DFT results

## CsRbV2N4 [F-43m], +1% uniaxial strain along [110]
HSE results
calculated bandgap energy: 1.28 eV

## InGa3N4 [I-42m]
HSE results
calculated bandgap energy: 2.15 eV
experiment: In0.25Ga0.75N (alloy, wurtzite, P63mc): band gap = 2.71 eV (film, spectroscopic ellipsometry)

## Mg1 Np1 O6 Pt1 [P-31c]
HSE results
calculated bandgap energy: 3.11 eV

## As2 Se2 Te1 [C2/m]
HSE results
calculated bandgap energy: 1.00 eV
experiment: As2 Se2 Te1 (amorphous): optical gap = 1.01 eV (optical absorption edge)

## N2 Sn1 Sr1 [I-42d], on the lattice of CaSnN2
HSE results
calculated bandgap energy: 2.83 eV

## MnCo5Pt2 [I4/mmm]
r2SCAN+rVV10 results
calculated bandgap energy: 0.00 eV

## Al1 B3 Sb4 [Cm]
HSE results
calculated bandgap energy: 0.65 eV

## N1 P7 Sn4 [R3]
GGA-PBEsol results
calculated bandgap energy: 0.00 eV

## Ag1 La2 Sn1 [Fm-3m]
HSEsol results
calculated bandgap energy: 0.00 eV

## S3 Sr2 Yb1 [P-3m1]
HSE results
calculated bandgap energy: 1.21 eV

## Ni2 Pd9 Te1 [P4/mmm]
HSE results
calculated bandgap energy: 0.00 eV

## CoPd8 [I4/mmm]
r²SCAN results
calculated bandgap energy: 0.00 eV